With GGA-PBEsol, we obtain for TaAs (I41md) a lowest Γ-point phonon frequency excluding acoustic modes (imaginary reported as negative) of 125.9 1/cm.
With GGA-PBEsol, we obtain for Sc3MgO (Pm-3m) (+4.5% shear deformation between [110] and [001]) a lowest Γ-point phonon frequency excluding acoustic modes (imaginary reported as negative) of 194.2 1/cm.
Calculations on PdPbS4 (C2/m) with r²SCAN+D3(BJ) yield a lowest Γ-point phonon frequency excluding acoustic modes (imaginary reported as negative) of 85.24 1/cm.
With MACE-MPA-0 (machine-learned potential), we obtain for Li2NaSb (R3m) a lowest Γ-point phonon frequency excluding acoustic modes (imaginary reported as negative) of 94.92 1/cm.
With r²SCAN, we obtain for InScSe2 (P6_3/mmc) a lowest Γ-point phonon frequency excluding acoustic modes (imaginary reported as negative) of 35.40 1/cm.
Calculations on Ni2FeMn3 (P4/mmm) (under biaxial strain of -3% in the (110) plane) with MEAM (force field) yield a lowest Γ-point phonon frequency excluding acoustic modes (imaginary reported as negative) of 125.0 1/cm.
With r²SCAN, we obtain for BiSnInPd3 (R3) (constrained to the Au3InSnBi lattice) a lowest Γ-point phonon frequency excluding acoustic modes (imaginary reported as negative) of 36.33 1/cm.
Calculations on Zn2Zr7HfMg2 (I4mm) with r²SCAN yield a lowest Γ-point phonon frequency excluding acoustic modes (imaginary reported as negative) of 76.87 1/cm.
Calculations on SnPbSSe (P2/m) (uniaxial strain ∥ [100]: -1%) with GAM yield a lowest Γ-point phonon frequency excluding acoustic modes (imaginary reported as negative) of -101.9 1/cm.
Calculations on Sn2Cd2Sr (I4/mmm) with GGA-PBEsol yield a lowest Γ-point phonon frequency excluding acoustic modes (imaginary reported as negative) of -35.82 1/cm.
Calculations on SnMn4C2As (P-6m2) with GGA-PBEsol (remark: not the ground state) yield a lowest Γ-point phonon frequency excluding acoustic modes (imaginary reported as negative) of 83.98 1/cm.
Calculations on rock-salt silver monochloride (Fm-3m) (uniaxial strain ∥ [111]: +0.8%) with GGA-PBEsol yield a lowest Γ-point phonon frequency excluding acoustic modes (imaginary reported as negative) of 114.5 1/cm, a ⟨ε_∞⟩ of 5.521, a n_∞ (orientational average) of 2.350 and a signed birefringence (n_ε − n_ω) of 0.010. In the lab, unstrained AgCl (Fm-3m) shows an electronic permittivity of 4 (table mostly at 300 K) and a refractive index of 2.0622 (at 589.3 nm).